DFT results

With PBEsol, we obtain for NaNCO (R3m, no. 160) ((11-20) biaxial strain, ε_∥ = +2%, ε_⊥ = 0) an energy difference ΔE with respect to the unstrained lattice of 2.223 meV atom⁻¹ and an avg. in-plane stress (+ = tension) of 1.455 GPa. With PBE, we obtain for CaF2 (Fm-3m) a lowest q = 0 optical phonon frequency ν_opt (minus sign if imaginary) of 258.9 cm^-1. Calculations on delafossite InCuO2 (R-3m, no. 166) (at 3 GPa) with PBE yield a lowest q = 0 optical phonon frequency ν_opt (minus sign if imaginary) of 122.9 cm^-1. With PBE, we obtain for hcp Sc (P63/mmc) a density of states N(E) averaged over approximately E_F ± 0.2 eV of 2.024 states/eV per atom and a mean Fermi velocity ⟨v_F⟩ of 2.244 10⁵ m/s. Calculations on Eu3PbSe4 (Pmmm, no. 47) with r²SCAN+rVV10 yield a calculated bandgap of 0.00 eV. With PBE, we obtain for Mn2KS2 (I4/mmm, no. 139) a magnetic moment of 0.00 μB per atom. With linear response in PBEsol, we obtain for AlTcSc2 (Fm-3m, no. 225) a λ_ep of 0.33. With r2SCAN, we obtain for Ga2IrLi (P4/mmm, no. 123) a calculated density of 10.12 g/cm3, a cohesive energy of 3.98 eV atom⁻¹ and a density of states at the Fermi energy of 0.259 per eV per atom. Calculations on rock-salt TiN (Fm-3m) (at 4.5 GPa) with r2SCAN yield an atomic volume of 9.3 A^3/atom. As measured, TiN (Fm-3m) at ambient pressure has a volume of 9.49 Å³/atom (diffraction). With r2SCAN, we obtain for Al3Pt2 (P-3m1, no. 164) an E_form of -1.09 eV atom⁻¹. As measured, Al3Pt2 (P-3m1) has a formation enthalpy of -475 kJ/mol, or -0.9846 eV/atom (quoted from the de Boer and Pretorius compilations). Calculations on VPSe3 (C2/m, no. 12) with r²SCAN+rVV10 yield a largest local moment of 2.33 Bohr magnetons, a magnetization of 0.00 T and an energy of the lowest non-ferromagnetic order relative to the ferromagnetic state of -203.6 meV per magnetic atom. With r2SCAN, we obtain for BaZnGa (Pmma) a calculated density of 5.25 g/cm3, a cohesive energy of 2.48 eV atom⁻¹ and a density of states at the Fermi energy of 0.85 per eV per atom. Calculations on ordered Hg0.5Zn0.5Se0.5Te0.5 (Pmm2, no. 25) with PBEsol yield a bulk modulus K of 51 GPa. Calculations on Tl2PbSe2 (P-3m1) with r²SCAN+rVV10 yield a calculated offset of the lowest direct gap above the band gap E_g in a free-standing single layer of 0.35 eV, a monolayer ionization potential of 4.13 eV, a work function difference ΔΦ between the two faces of a free-standing layer of 0.00 eV, a calculated bandgap difference ΔE_g (isolated layer minus bulk crystal) of 1.05 eV and an isolated-layer net areal moment density m/A of 0 μB per nm². With r²SCAN+rVV10, we obtain for Hg5H2ClF2 (C2/m, no. 12) an E_form of -0.71 eV atom⁻¹. Calculations on In substituting for Sn in γ-SnF2 (P41212) (25% In) with PBE yield a total spin moment per cell of 1 Bohr magnetons and a largest atomic spin magnetic moment of 0.837 Bohr magnetons.